Simulation summary

- HgIn2S4 thiospinel, geometry: r2SCAN: HSE06 with spin-orbit coupling calculated smallest direct band-gap energy E_g,dir 1.65 eV [experiment: smallest direct gap = 1.75 eV (optical reflection)]